{"compound": "Zr4GaGeC2", "space_group": "P-6m2", "method": "r2SCAN meta-GGA", "volume [Å³/atom]": 17}
{"compound": "Hg2Cl3I", "space_group": "Pmm2", "method": "r²SCAN+D3(BJ)", "volume [Å³/atom]": 30}
{"compound": "LuSe2Br2", "space_group": "P-1", "method": "r²SCAN+rVV10", "volume [Å³/atom]": 31}
{"compound": "HfMo2N", "space_group": "Cmmm", "method": "PET-OMat-S (machine-learned potential)", "volume [Å³/atom]": 15}
{"compound": "Sr2MgPd2", "space_group": "C2/m", "method": "r2SCAN meta-GGA", "volume [Å³/atom]": 26}
{"compound": "TaW2GeSi5", "space_group": "C2", "method": "r2SCAN meta-GGA", "volume [Å³/atom]": 14}
{"compound": "TaMoSe", "space_group": "P4/nmm", "method": "rev-vdW-DF2", "volume [Å³/atom]": 18}
{"compound": "EuGaSn", "space_group": "P6_3/mmc", "method": "r2SCAN meta-GGA", "volume [Å³/atom]": 27, "measured": "volume = 26.69 Å³/atom (292 K, diffraction)"}
{"compound": "Ca8Ru3N8", "space_group": "C2/m", "method": "r2SCAN meta-GGA", "volume [Å³/atom]": 16}
{"compound": "Sc2Rh4Pt2B", "space_group": "I4/mmm", "method": "r2SCAN meta-GGA", "volume [Å³/atom]": 14}
{"compound": "NbMo8", "space_group": "I4/mmm", "method": "r2SCAN meta-GGA", "volume [Å³/atom]": 16}
{"compound": "Sr4Pt3Ga", "space_group": "Pmm2", "method": "r2SCAN meta-GGA", "volume [Å³/atom]": 28}
{"compound": "Ta2C", "space_group": "Fd-3m", "method": "rMS-RPBEl", "volume [Å³/atom]": 14, "measured": "Ta2C (P-3m1): volume = 13.77 Å³/atom (293 K, diffraction)"}
{"compound": "Ca4PdGe", "space_group": "C2/c", "method": "r2SCAN meta-GGA", "volume [Å³/atom]": 29}
{"compound": "NiIn6Bi2", "space_group": "P-62m", "method": "r²SCAN+rVV10", "volume [Å³/atom]": 25}
{"compound": "YRu2", "space_group": "P63/mmc", "method": "r2SCAN meta-GGA", "volume [Å³/atom]": 18}
{"compound": "BaPt3Si", "space_group": "P4/nmm", "method": "GGA-PBEsol", "volume [Å³/atom]": 19}
{"compound": "Cs2ZnF5", "space_group": "P4/mmm", "method": "r²SCAN+SOC", "volume [Å³/atom]": 21}
{"compound": "Hf3WN6", "space_group": "P1", "system": "spin-paired calculation", "method": "r2SCAN meta-GGA", "volume [Å³/atom]": 12}
{"compound": "LuOsPd", "space_group": "P3m1", "method": "r2SCAN meta-GGA", "volume [Å³/atom]": 18}
{"compound": "LaGa4Am3O12", "space_group": "Pm", "method": "r2SCAN meta-GGA", "volume [Å³/atom]": 12}
{"compound": "Ba2AuAlO4", "space_group": "P4/mmm", "method": "GGA-PBEsol", "volume [Å³/atom]": 15}
{"compound": "RbErP2Se7", "space_group": "C2", "method": "r²SCAN+rVV10", "volume [Å³/atom]": 30}
{"compound": "ScZrSn", "space_group": "P4/nmm", "method": "r2SCAN meta-GGA", "volume [Å³/atom]": 23}